With LDA, we obtain for FeCoPtNi in P4mm a lowest zone-center optical phonon frequency (negative if imaginary) of 112.8 1/cm. Calculations on AgZnPS4 in I-4 with PBEsol yield a lowest zone-center optical phonon frequency (negative if imaginary) of 54.88 1/cm, a Tr(κL)/3 at 300 K of 2.217 W/mK, a κL perpendicular to c at 300 K of 2.153 W/mK, a lattice contribution to the c-axis thermal conductivity at 300 K of 2.344 W/mK and an isotopically pure lattice thermal conductivity κ_pure at 300 K, averaged over x, y and z of 2.227 W/mK. With PBEsol, we obtain for RuIrAgCu in P3m1 a lowest zone-center optical phonon frequency (negative if imaginary) of 58.66 1/cm, a phonon-limited basal-plane resistivity at 300 K of 12.00 micro-ohm cm, a phonon contribution to the c-axis resistivity at 300 K of 16.57 micro-ohm cm, a dimensionless electron–phonon coupling λel-ph of 0.401 and an electron mean free path λ (300 K) of 6.691 nm. Calculations on hcp rhenium in P63/mmc (ε_biax = +2.4% in the (0001) plane, all other strains zero) with PBE yield a lowest zone-center optical phonon frequency (negative if imaginary) of 31.10 1/cm. With CHGNet 0.3.0 (machine-learned potential), we obtain for AlB2-type scandium diboride in P6/mmm a lowest zone-center optical phonon frequency (negative if imaginary) of 280.2 1/cm. With PBEsol, we obtain for ordered Ta0.5Nb0.5Mo in Fm-3m a lowest zone-center optical phonon frequency (negative if imaginary) of 188.5 1/cm, a dimensionless electron–phonon coupling λel-ph of 0.266 and an electron mean free path λ (300 K) of 16.40 nm. With WC, we obtain for a two-dimensional structure of molybdenum(IV) sulfide a lowest zone-center optical phonon frequency (negative if imaginary) of 284.1 1/cm. With PBE, we obtain for Cd5ZnS5Se in P3m1 (pressure: 1 GPa) a lowest zone-center optical phonon frequency (negative if imaginary) of 25.03 1/cm. With GFN1-xTB (tight binding), we obtain for In2GaN3 in P-3m1 (+2% (0001) biaxial strain) a lowest zone-center optical phonon frequency (negative if imaginary) of 83.59 1/cm. Calculations on TaVMoC2 in R3m with PET-OMat-S (machine-learned potential) yield a lowest zone-center optical phonon frequency (negative if imaginary) of 100.5 1/cm. With PET-MAD-S 1.6 (machine-learned potential), we obtain for W2Al3 in I4/mmm a lowest zone-center optical phonon frequency (negative if imaginary) of 118.5 1/cm. Calculations on AlB2-type niobium diboride (-1% uniaxial strain parallel to [11-20]) with r2SCAN yield a lowest zone-center optical phonon frequency (negative if imaginary) of 418.1 1/cm, a dimensionless electron–phonon coupling λel-ph of 0.796 and an electron mean free path λ (300 K) of 6.710 nm. Experimentally, unstrained NbB2 (P6/mmm) has an electron–phonon coupling constant of 0.36 (polycrystal, by McMillan's formula, McMillan formula from calorimetric Tc and Debye temperature). With PBEsol, we obtain for TiRuCN in P3m1 a lowest zone-center optical phonon frequency (negative if imaginary) of 53.24 1/cm. Calculations on perovskite potassium magnesium trifluoride with r2SCAN yield a lowest zone-center optical phonon frequency (negative if imaginary) of 165.6 1/cm. With GFN1-xTB (tight binding), we obtain for fluorite-type CoSi2 in Fm-3m (+1.5% uniaxial strain along [001]) a lowest zone-center optical phonon frequency (negative if imaginary) of 287.9 1/cm. Calculations on NaCl-type caesium fluoride (-1% (001) biaxial strain) with PBEsol yield a lowest zone-center optical phonon frequency (negative if imaginary) of 110.5 1/cm. Calculations on D022 titanium trialuminide (+0.8% uniaxial strain parallel to [001]) with PET-MAD-S 1.6 (machine-learned potential) yield a lowest zone-center optical phonon frequency (negative if imaginary) of 200.9 1/cm. Calculations on AuCu2 in P-3m1 (-3% uniaxial strain parallel to [0001]) with EAM (force field) yield a lowest zone-center optical phonon frequency (negative if imaginary) of 89.31 1/cm. Calculations on ordered Ta0.5Nb0.5C in P-6m2 with PET-MAD-S 1.6 (machine-learned potential) yield a lowest zone-center optical phonon frequency (negative if imaginary) of 188.5 1/cm. With PBEsol, we obtain for antifluorite dipotassium sulfide (+2% uniaxial strain parallel to [111]) a lowest zone-center optical phonon frequency (negative if imaginary) of 124.9 1/cm, a Tr(κL)/3 at 300 K of 3.305 W/mK, a κL perpendicular to c at 300 K of 3.371 W/mK, a lattice contribution to the c-axis thermal conductivity at 300 K of 3.174 W/mK and an isotopically pure lattice thermal conductivity κ_pure at 300 K, averaged over x, y and z of 3.326 W/mK. With MEAM (force field), we obtain for PtCu3 in Pm-3m a lowest zone-center optical phonon frequency (negative if imaginary) of 108.0 1/cm. Calculations on CsCl-type LuAu (+3% (001) biaxial strain) with CHGNet 0.3.0 (machine-learned potential) yield a lowest zone-center optical phonon frequency (negative if imaginary) of 47.06 1/cm. With r2SCAN, we obtain for Ti2AlB in P63/mmc a lowest zone-center optical phonon frequency (negative if imaginary) of 87.62 1/cm, a phonon-limited basal-plane resistivity at 300 K of 23.28 micro-ohm cm, a phonon contribution to the c-axis resistivity at 300 K of 95.97 micro-ohm cm, a dimensionless electron–phonon coupling λel-ph of 0.488 and an electron mean free path λ (300 K) of 4.210 nm. Calculations on α-titanium (pressure: 10 GPa) with LDA yield a lowest zone-center optical phonon frequency (negative if imaginary) of 94.31 1/cm. With PBE, we obtain for CdCSe3 in R-3c a lowest zone-center optical phonon frequency (negative if imaginary) of -50.11 1/cm. With PET-OMAD-S (machine-learned potential), we obtain for hcp Mg in P63/mmc (+4.5% biaxial strain in the (10-10) plane, other dimensions held) a lowest zone-center optical phonon frequency (negative if imaginary) of 111.6 1/cm. With PBEsol, we obtain for Li2CP2 in I4/mmm a lowest zone-center optical phonon frequency (negative if imaginary) of 82.11 1/cm. Calculations on ordered Mg0.5Cd0.5S in P3m1 (+1.5% uniaxial strain parallel to [0001]) with PBEsol yield a lowest zone-center optical phonon frequency (negative if imaginary) of 60.10 1/cm, a Tr(κL)/3 at 300 K of 12.49 W/mK, a κL perpendicular to c at 300 K of 13.65 W/mK, a lattice contribution to the c-axis thermal conductivity at 300 K of 10.17 W/mK and an isotopically pure lattice thermal conductivity κ_pure at 300 K, averaged over x, y and z of 12.91 W/mK. With PET-OMat-S (machine-learned potential), we obtain for Na2MgSn in P63/mmc (-1.5% (0001) biaxial strain) a lowest zone-center optical phonon frequency (negative if imaginary) of 48.12 1/cm. With PBEsol, we obtain for AlB2N2P in I-4m2 (-3.6% uniaxial strain parallel to [100]) a lowest zone-center optical phonon frequency (negative if imaginary) of 275.2 1/cm, a Tr(κL)/3 at 300 K of 100.5 W/mK, a κL perpendicular to c at 300 K of 111.1 W/mK and an isotopically pure lattice thermal conductivity κ_pure at 300 K, averaged over x, y and z of 104.0 W/mK. Calculations on ordered Cd0.5Zn0.5S in P-4m2 (+1.2% (001) biaxial strain) with RPBE yield a lowest zone-center optical phonon frequency (negative if imaginary) of 70.55 1/cm. With r2SCAN, we obtain for ZnIn2 in Fm-3m a lowest zone-center optical phonon frequency (negative if imaginary) of 100.8 1/cm, a dimensionless electron–phonon coupling λel-ph of 0.569 and an electron mean free path λ (300 K) of 11.25 nm.